Computed values

lonsdaleite (C) in P63/mmc, hexagonal / PET-OMAD-S (machine-learned potential) / VRH shear modulus G: 491.3 GPa / modulus of elasticity (Hill average): 1067 GPa / C11: 1122 GPa / C12: 133.4 GPa / C13: 18.92 GPa / C33: 1277 GPa [lab value: C (diamond, Fd-3m): shear modulus 532.6 GPa (single crystal, GHz-ultrasonic interferometry), Young's modulus 1141 GPa (natural diamond)]
TlMnO2(OH)·H2O in C2 / r²SCAN+U+rVV10 / formation energy from the elements: -1.24 eV/atom
SnSi3 in P3m1, neutral Si vacancy (next to 4 Si), 36-atom cell / DFT-r2SCAN (remark: doubtful) / net spin magnetisation per cell: 0.479 Bohr magnetons / maximum local spin moment: 0.098 Bohr magnetons
MgP2W in R-3m, rhombohedral / r²SCAN+rVV10 / magnetic moment per atom: 0.00 μB/atom
Ag2O2Pb in C2/c, monoclinic / DFT-r2SCAN / mean atomic volume: 17.7 A^3/atom [lab value: volume 17.30 Å³/atom (diffraction)]
Ir2Y in Fd-3m, cubic, with the lattice vectors of YAl2 / DFT-r2SCAN / density of electronic states g(E) within roughly 0.2 eV on either side of the Fermi level: 0.664 states/eV per atom / direction-averaged Drude plasma frequency: 2.531 eV / ρ0λ averaged over transport directions: 24.08 10⁻¹⁶ Ω m²
Sb2SeTe2 in R-3m, rhombohedral, 2D slab, number of layers: 2 / PBE+D3(BJ) / energy of cleavage: 0.43 J m-2
FeNbSe4 in P2/m, monoclinic, external pressure of 2 GPa / rev-vdW-DF2 / density of electronic states g(E) within roughly 0.2 eV on either side of the Fermi level: 0.563 states/eV per atom / spin polarisation of the electronic states near the Fermi level: -37.73 % / maximum local spin moment: 0.747 Bohr magnetons
B4CoMo2 in Immm, orthorhombic / DFT-r2SCAN / root-mean-square Fermi speed ⟨v_F²⟩^(1/2): 3.30 10⁵ m/s
F9ScSn3 in R-3, rhombohedral / r²SCAN+rVV10 / magnetic moment per atom: 0.00 μB/atom
C2NbTi in P4/mmm, tetragonal / DFT-PBEsol / ρ: 6.517 g/cm³ / ⟨dNN⟩: 2.185 Å / average distance from Ti to its 6 nearest neighbors: 2.190 Å / average distance from Nb to its 6 nearest neighbors: 2.190 Å
Ho3Mg2P4 in R-3m, rhombohedral / DFT-r2SCAN / ρ: 5.82 g/cm³ / decomposition energy ΔEd (compound minus competing phases): 9 meV per atom / Fermi-level density of states: 0.13 per eV per atom